DFT results

| Compound | Space group | Case | measured | Functional | Remark | Result |
|---|---|---|---|---|---|---|
| 3C-GaP | - | - | shear modulus = 56.5 GPa, Young's modulus = 140 GPa | r²SCAN | - | shear modulus 58 GPa; Young's modulus 142 GPa |
| Li2Zr2CoIrSn2 | P-4m2, #115 | - | - | r2SCAN shifted to the HSE06 gap | - | theoretical onset above band gap 0.57 eV; onset of direct absorption at 10 per μm 2.17 eV; direct absorption at 589 nm 4.2 per μm; efficiency of an ideal solar cell 0.5 μm thick by direct absorption 15.3 % |
| Ba3V2O8 | R-3m | La on Ba's site, site 6c at 0 0 0.21 | - | r2SCAN with HSE06 band edges | further charges may be stable | zero phonon line (hole capture at charge 0) 4.20 eV; relaxation energy (hole capture at charge 0) 1.25 eV; mean phonon energy (hole capture at charge 0) 68 meV; lower bound on the Huang Rhys factor (hole capture at charge 0) 18.3; classical barrier to nonradiative capture (hole capture at charge 0) 1.75 eV; emission peak if radiative (hole capture at charge 0) 2.95 eV |
| Na4SnS4 | P-421c, #114 | n-type conduction | - | r2SCAN with spin–orbit coupling | - | Seebeck coefficient at 300 K (doping 1e+18 per cm³) -362 μV/K; Seebeck coefficient at 300 K (doping 1e+19 per cm³) -177 μV/K; Seebeck coefficient at 300 K (doping 1e+20 per cm³) -52 μV/K |
| Na2CdTiO4 | I-4, #82 | - | - | HSE | - | theoretical band gap 4.35 eV |
| hcp Tc | - | - | longitudinal speed of sound = 6220 m/s, or 6.22 km/s (hcp, polycrystal, 298 K), transverse speed of sound = 3270 m/s (hcp, polycrystal, 298 K), Debye temperature = 411 K (A3) | r²SCAN | metallic, and in good metals electrons carry most of the heat | bulk over shear modulus 2.43; longitudinal sound speed 6.57 km/s; transverse sound speed 3.39 km/s; mean sound speed 3.79 km/s; Debye temperature 466 K; minimum lattice thermal conductivity 1.3 W/(m K) |
| TaVO5 | P4/n, #85 | p-type transport | - | r2SCAN with spin–orbit coupling | - | Seebeck coefficient at 600 K (doping 1e+18 per cm³) 805 μV/K; Seebeck coefficient at 600 K (doping 1e+19 per cm³) 606 μV/K; Seebeck coefficient at 600 K (doping 1e+20 per cm³) 408 μV/K; Seebeck coefficient at 600 K (doping 1e+21 per cm³) 211 μV/K |
| largely disordered Ru3Pb on amorphous Al2O3 with 4.5 O/nm² between them | - | - | - | r²SCAN | a learned potential made the glass; this method failed its lab check | effective work function 5.441 eV |
| TiSe3(001) | P21/m, #11 | terminated by 2 Se over Ti | - | r2SCAN+rVV10 | - | outer atoms move out from slab middle (Se) 0.01 Å |
| SrCa2Au | P4mm, #99 | - | - | r²SCAN | - | resistivity from phonons at 300 K (in the basal plane) 18.79 μΩ cm; resistivity from phonons at 300 K (along c) 16.22 μΩ cm; electron-phonon coupling constant λ 0.207; electrons' mean free path at 300 K 12.07 nm |
| Zn2P2S6 | C2/m, #12 | - | - | r2SCAN+rVV10 | - | energy of formation -0.53 eV per atom |
| La3Mg7Sn4 | C2/m, #12 | - | - | r²SCAN | - | electrons per atom (filled shells, Sn 5p) 3.8; band centre from the Fermi level (filled shells, Sn 5p) -2.52 eV |
| HfZr5C4 | C2/m, #12 | - | - | r²SCAN | - | states at Fermi level with spin-orbit coupling 0.42 per eV per atom; cohesive energy with spin-orbit coupling 7.27 eV/atom |
| CoPtP | P4/nmm, #129 | - | - | r²SCAN | - | states at the Fermi level per eV per atom of its element (Co 3d) 0.50; states at the Fermi level per eV per atom of its element (Pt 5d) 0.074; states at the Fermi level per eV per atom of its element (P 3p) 0.096 |
| Rb2Zn3RuF12 | R-3m | - | - | r²SCAN | - | nearest neighbours (Ru–F) 1.92 Å; nearest neighbours (Zn–F) 1.97 Å; nearest neighbours (Rb–F) 2.92 Å |
| Nb3Ni on amorphous HfSiO4 | - | - | - | r2SCAN with HSE06 band edges | a learned potential made the glass; doubtful | hole barrier 4.584 eV |
| C14H14B2CuN2O8S4 | P-1, #2 | - | - | HSE | - | theoretical least direct gap 2.16 eV |
| Ba7V4O17 | R-3m, #166 | - | - | HSE | - | theoretical band gap 4.62 eV |
| KNbSe3 | R-3, #148 | - | - | mTASK | doubtful | hole mass (harmonic mean over directions) 0.662 m_e |
| C12H10ClIN2 | P-1, #2 | - | - | r2SCAN+rVV10 | - | elastic constant (C44) 8.4 GPa; elastic constant (C55) 5.5 GPa; elastic constant (C66) 2.4 GPa; elastic constant (C14) -1.8 GPa; elastic constant (C15) -0.2 GPa; elastic constant (C16) -0.6 GPa |
| Zr6VGa2 | P-62m, #189 | - | - | r²SCAN | - | log moment slope with log volume 11.1; hydrostatic bulk modulus 89.5 GPa |
| C4Cl6Ge2O4Ru | P21/c, #14 | under 1 GPa | C4Cl6Ge2O4Ru (P21/c) at ambient pressure: volume = 22.58 Å³/atom (diffraction) | r2SCAN+rVV10 | - | volume 19.8 Å³ per atom |
| Ba6RhI3Br2 | C2/m, #12 | - | - | r2SCAN+rVV10 | - | states at the Fermi level per eV per atom of its element (Ba 5d) 0.38; states at the Fermi level per eV per atom of its element (Rh 4d) 0.23; states at the Fermi level per eV per atom of its element (I 5p) 0.022; states at the Fermi level per eV per atom of its element (Br 4p) 0.022 |
| amorphous Si41B34Li25 oxide | - | - | - | r2SCAN+rVV10 | a learned potential made the glass | electronic dielectric constant 2.25; static dielectric constant 4.84 |
| Bi4In2S9 | P-3c1 | S on Bi's site, site 4d at 1/3 2/3 0.31, in the growth that favours it most | - | r2SCAN+rVV10 with HSE06 band edges | further charges may be stable | formation energy with Fermi level in mid gap 1.07 eV |
| MgY2Ni4Ge3 | P-4m2 | - | - | r²SCAN | - | density of states within about 0.2 eV of the Fermi level 0.595 states/eV per atom |
| tetragonal Bi2O2Te(112)/rhombohedral RbNdS2(0001) heterojunction | - | - | - | r2SCAN+rVV10 with HSE06 band edges | 4f levels left out | valence offset (film less substrate) 0.49 eV |
| LiRa2AlS4 | P21/m | - | - | r2SCAN+rVV10 | - | electrons per atom (filled shells, Al 3p) 1.7; electrons per atom (filled shells, S 3p) 5.2; band centre from the valence band top (filled shells, S 3p) -1.44 eV |
| Sr2Cu2US5 | C2/m | - | - | r²SCAN | - | magnetisation 0.11 T |
| Sr2Ag2Al | Fdd2 | - | - | r²SCAN | - | shear modulus 16 GPa; Young's modulus 43 GPa |
| Ga2AlPN2 | Imm2 | - | - | HSE | - | theoretical smallest direct gap 1.064 eV |
| orthorhombic Bi2TeO5(100)/tetragonal SnO(001) heterojunction | - | - | - | r2SCAN+rVV10 with HSE06 band edges | - | valence offset (film less substrate) -2.24 eV; conduction offset (film less substrate) 0.60 eV |